Simulation summary

1. anatase titanium dioxide, -1% isotropic strain within the (001) plane: PET-OMat-S (machine-learned potential) V/N 11.7 Å³/atom; vs lab value: unstrained TiO2 (I41/amd): volume 11.35 Å³/atom (298 K, diffraction)
2. LuAuGe (space group No. 186): r2SCAN V/N 19.9 Å³/atom; vs lab value: volume 19.68 Å³/atom (diffraction)
3. BaSrCu2 (space group R3m): r2SCAN+rVV10 V/N 32.6 Å³/atom
4. Sr2MnPoO6 (space group Fm-3m): r2SCAN+U V/N 13.4 Å³/atom
5. defect chalcopyrite HgAl₂S₄: HSE06+D3 V/N 21.6 Å³/atom; vs lab value: volume 22.07 Å³/atom (diffraction)
6. HfTi₃Al₂C₂ (space group No. 156): PBEsol V/N 14.3 Å³/atom
7. SiGe (space group No. 187), -2.4% isotropic strain within the (101̄0) plane: SevenNet-l3i5 (machine-learned potential) V/N 21.3 Å³/atom
8. HfNb₂Br₆ (space group No. 1), ISPIN = 1: r2SCAN+D4 V/N 26.5 Å³/atom
9. Li₂AuGe (space group No. 216): LDA V/N 14.0 Å³/atom; vs lab value: volume 14.68 Å³/atom (diffraction)
10. hexagonal WC (space group P-6m2): PBE V/N 10.5 Å³/atom; vs lab value: volume 10.38 Å³/atom (300 K, diffraction)
11. BaAu4 (space group Cmcm): PBE V/N 25.0 Å³/atom
12. RuIrCuAl (space group No. 99): PBE V/N 13.4 Å³/atom
13. WSTe (space group No. 160): LDA V/N 20.2 Å³/atom
14. HfSe₂ (hafnium diselenide) (space group No. 164), P = 2 GPa: PBE+D3(BJ) V/N 23.0 Å³/atom
15. CdVO₂(PO₄) (space group No. 1): r2SCAN V/N 11.8 Å³/atom
16. Cd₂ZnS₃ (space group No. 44): LDA V/N 22.3 Å³/atom
17. BiCdAsBr₂ (space group No. 156): r2SCAN+D4 V/N 30.9 Å³/atom
18. Y₂Cr₃O₁₂ (yttrium chromate(VI)) (space group No. 146): r2SCAN+U V/N 16.3 Å³/atom
19. CsBrF₆ (cesium hexafluorobromate) (space group No. 166): PBE V/N 20.4 Å³/atom; vs lab value: CsBrF6 (R-3): volume 17.48 Å³/atom (diffraction)
20. Cs2AgInCl6 double perovskite (space group Fm-3m): HSE06 V/N 29.8 Å³/atom; vs lab value: volume 28.68 Å³/atom (213 K, diffraction)
21. As2O2Cl6 (space group P21/c): r2SCAN+rVV10 V/N 23.0 Å³/atom
22. VB₃ (space group No. 191): r2SCAN V/N 8.5 Å³/atom
23. SrMnSbF (space group No. 129), -0.75% isotropic strain within the (001) plane: PET-OMat-S (machine-learned potential) (remark: doubtful: it relaxed to a cell whose proportions differ from the given one's by over 8%) V/N 24.1 Å³/atom
24. Mn₄W₃O₁₃ (space group No. 215): PBE V/N 31.5 Å³/atom
25. HfVCN (space group No. 129): r2SCAN V/N 10.6 Å³/atom
26. NaLiBr2 (space group P4/mmm): PET-OMAD-S (machine-learned potential) V/N 23.2 Å³/atom
27. TiMo (space group No. 221): PET-OMAD-S (machine-learned potential) V/N 15.3 Å³/atom
28. TiAs₂O₅ (space group No. 9): r2SCAN+rVV10 V/N 17.8 Å³/atom
29. Li₂ZnOSe (space group No. 123): PBE V/N 12.9 Å³/atom
30. MgGeAs₂ (magnesium germanium arsenide) (space group No. 156): PET-MAD-S 1.6 (machine-learned potential) V/N 25.3 Å³/atom
31. Na₂Li₂BaTe₃ (space group No. 99): HSEsol V/N 28.7 Å³/atom
32. zinc-blende SnGe: PBE V/N 30.0 Å³/atom